Simulation summary

DFT (LDA) predicts that Pb<sub>7</sub>STe<sub>6</sub> [R-3m] (external pressure of 4 GPa) has a computed smallest direct gap of 0.522 eV.

DFT-HSE06 gives cubic NaTaO<sub>3</sub> a computed smallest direct gap of 4.560 eV, a shear modulus (VRH average) of 124.1 GPa, a Hill Young's modulus E<sub>H</sub> of 312.8 GPa, an elastic constant C<sub>11</sub> of 490.3 GPa, an elastic constant C<sub>12</sub> of 80.71 GPa and an elastic constant C<sub>44</sub> of 87.67 GPa. In experiments on NaTaO3 (perovskite, Pnma), the band gap is 4.0 eV (approximate).

DFT-HSE06 gives CaCdV<sub>2</sub>O<sub>7</sub> [C2] a computed smallest direct gap of 4.673 eV, a shear modulus (VRH average) of 31.41 GPa, a Hill Young's modulus E<sub>H</sub> of 83.95 GPa, a ν<sub>H</sub> of 0.336, a longitudinal sound velocity v<sub>l</sub> (polycrystalline) of 5.769 km s⁻¹ and a transverse sound velocity v<sub>t</sub> of the polycrystalline aggregate of 2.866 km s⁻¹.

evGW@r2SCAN gives Sc<sub>3</sub>GaAl<sub>2</sub>N<sub>6</sub> [P3m1] (with the lattice vectors of In<sub>3</sub>GaAl<sub>2</sub>N<sub>6</sub>) a computed smallest direct gap of 4.607 eV.

DFT-PBEsol gives CsAlSe<sub>2</sub> [Immm] (external pressure of 8 GPa) a computed smallest direct gap of 2.666 eV.

DFT-HSE06 gives CdO [P3m1] a computed smallest direct gap of 1.018 eV. Measurements on CdO (rock salt, Fm-3m) find a smallest direct gap of 2.3 eV.

rev-vdW-DF2 gives Bi<sub>4</sub>Ge<sub>3</sub>O<sub>12</sub> [I4/mmm] a computed smallest direct gap of 1.889 eV. As measured, Bi4Ge3O12 (eulytite, I-43d) has a band gap of 4.1 eV (298 K, approximate).

DFT-HSE06 gives MgCd<sub>2</sub>Zn<sub>2</sub>O<sub>5</sub> [R3m] a computed smallest direct gap of 1.782 eV.

DFT-HSE06 predicts that Pb<sub>2</sub>SeTe [P-6m2] has a computed smallest direct gap of 1.287 eV. In the lab, PbSe0.5Te0.5 (alloy, Fm-3m) shows a band gap of 0.3 eV (300 K, optical gap).

DFT-r2SCAN gives Ga2AlN2P [Imm2] a computed smallest direct gap of 0.686 eV.

HSE06+D3(BJ) gives C<sub>4</sub>H<sub>11</sub>NO<sub>2</sub>Te [Pmn2<sub>1</sub>] (external pressure of 6 GPa) a computed smallest direct gap of 3.753 eV.

DFT-HSE06 gives thortveitite-type In<sub>2</sub>Si<sub>2</sub>O<sub>7</sub> (uniaxial [010] strain of -2.4%) a computed smallest direct gap of 4.895 eV.